Computed values

crystal & space group & functional & bulk modulus [GPa] & experimental value \\
\hline
alpha-lithium oxide & - & rVV10 & 82 & bulk modulus 82 GPa (300 K, from elastic constants by inelastic neutron scattering) \\
NaSrBi & P-62m & DFT (r2SCAN) & 28 & - \\
rhombohedral Ir$_3$Cu$_3$S$_8$ & R-3m & DFT (r2SCAN) & 114 & - \\
monoclinic Ga$_3$Pd$_2$Ba$_2$ & C2/m & DFT (r2SCAN) & 59 & - \\
tetragonal CuScSe$_2$ & P-42$_1$m & hybrid DFT (HSE06) & 71 & - \\
LuAlSi2 & P-3m1 & MACE-MPA-0 (machine-learned potential) & 90 & - \\
hexagonal NiZr$_6$As$_2$ & P-62m & DFT (r2SCAN) & 130 & - \\
monoclinic Al$_9$CuAg$_2$ & C2/m & DFT-PBEsol & 95 & - \\
Ba4GeP4 & P-43n & r2SCAN+rVV10 & 45 & - \\
Bi2Cu2Al2S3Cl8 & P63/m & r2SCAN+rVV10 & 28 & - \\
Zn7S5Te2 & Cm & SevenNet-0 (machine-learned potential) & 60 & - \\
Mg2Pt9Sn & P4/mmm & DFT (r2SCAN) & 212 & - \\
tetragonal Ga$_4$Ir$_3$Sr & P4/mmm & DFT (r2SCAN) & 135 & - \\
orthorhombic Hf$_2$ScMgN$_4$ & Imma & DFT (r2SCAN) & 223 & - \\
orthorhombic Zn$_5$Tb$_4$Ge$_6$ & Cmc2$_1$ & DFT (r2SCAN) & 78 & - \\
hexagonal HfPo & P6$_3$/mmc & DFT (r2SCAN) & 91 & - \\
orthorhombic CuNiFeGe$_2$ & Pmma & DFT (r2SCAN) & 139 & - \\
triclinic Ti$_8$Gd$_7$O$_{26}$ & P1 & r2SCAN+U & 127 & - \\
tetragonal In$_4$AuMg$_5$ & P4/mmm & DFT (r2SCAN) & 51 & - \\
C25H24AgN8O3P & P1 & r2SCAN+rVV10 & 12 & - \\
YFe5B2 & Immm & DFT (r2SCAN) & 169 & - \\
fluorite-type PtAl2 & Fm-3m & DFT-PBEsol & 140 & - \\
orthorhombic SnYGe & Cmcm & DFT (r2SCAN) & 71 & - \\
monoclinic Al$_2$MgGeO$_6$ & P2$_1$/c & DFT (r2SCAN) & 167 & - \\